Calculations on TiHfGe2O8 (P2, No. 3) with GGA-PBEsol yield a theoretical max. energy gap near EF of 2.661 eV and a theoretical E_gap (HOMO-LUMO) of 2.661 eV. Calculations on a silver-on-copper substitution in 2H-CuYO2 (P6_3/mmc, No. 194) (1 out of 8) with GGA-PBEsol yield a theoretical max. energy gap near EF of 2.627 eV and a theoretical E_gap (HOMO-LUMO) of 2.627 eV. Experiment gives undoped CuYO2 (phase not stated) an optical gap of 3.5 eV. With HSE06, we obtain for GaIn3S3Se3 (R3, No. 146) a theoretical max. energy gap near EF of 0.363 eV and a theoretical E_gap (HOMO-LUMO) of 0.363 eV. Calculations on an arsenic-on-phosphorus substitution (site 5 of 5) in Ba2P7Br (P2_1/m, No. 11) (1 out of 28) with HSE06 yield a theoretical max. energy gap near EF of 2.279 eV and a theoretical E_gap (HOMO-LUMO) of 2.279 eV. With GW (G0W0@r²SCAN), we obtain for neutral antisite sulfur on the selenium sublattice in Mo3WS6Se2 (Imm2, No. 44) (24-site supercell) a theoretical max. energy gap near EF of 1.210 eV and a theoretical E_gap (HOMO-LUMO) of 1.210 eV. With r²SCAN, we obtain for neutral antisite silicon on the aluminum sublattice in AlLiSi (F-43m, No. 216) (48-site supercell) a theoretical max. energy gap near EF of 0.322 eV and a theoretical E_gap (HOMO-LUMO) of 0.000 eV. Calculations on Cd2Pb2S3Te (Pm, No. 6) with DSH yield a theoretical max. energy gap near EF of 1.998 eV and a theoretical E_gap (HOMO-LUMO) of 1.998 eV. With DD-r²SCANH, we obtain for a nickel-on-zinc substitution (site 2 of 2) in Zn3MgO4 (C2/m, No. 12) (16.7% Ni doping) a theoretical max. energy gap near EF of 3.481 eV, a theoretical E_gap (HOMO-LUMO) of 3.481 eV, a cell spin magnetic moment of 2 Bohr magnetons and a maximum atom-resolved spin moment of 1.785 Bohr magnetons. Experimentally, Zn3MgO4 (alloy, P63mc) has a band gap of 3.83 eV (film, optical absorption). With HSE06, we obtain for a neutral chlorine self-interstitial in In2ScRbCl6 (R3, No. 146) (30-site supercell) (remark: doubtful: the run may have ended in a false, metastable or unconverged electronic or spin state) a theoretical max. energy gap near EF of 2.126 eV, a theoretical E_gap (HOMO-LUMO) of 0.000 eV, a cell spin magnetic moment of 0.000 Bohr magnetons and a maximum atom-resolved spin moment of 0.000 Bohr magnetons. Calculations on a cadmium-on-mercury substitution in silver tetraiodomercurate (P-42m, No. 111) (16.7% Cd doping) with DD-r²SCANH yield a theoretical max. energy gap near EF of 2.893 eV and a theoretical E_gap (HOMO-LUMO) of 2.893 eV. As measured, Ag2HgI4 (I-4) has a band gap of 2.45 eV (nanostructure, diffuse reflectance). Calculations on MgGaAlO4 (C2/m) with vdW-DF-cx yield a theoretical max. energy gap near EF of 3.806 eV and a theoretical E_gap (HOMO-LUMO) of 3.806 eV. With DD-RSH-CAM, we obtain for a magnesium-on-tungsten substitution in W2Ba3O9 (R-3c, No. 167) (1 out of 4) (remark: doubtful) a theoretical max. energy gap near EF of 2.346 eV. With HISS, we obtain for CaSb2S4 (P1, No. 1) a theoretical max. energy gap near EF of 2.668 eV and a theoretical E_gap (HOMO-LUMO) of 2.668 eV.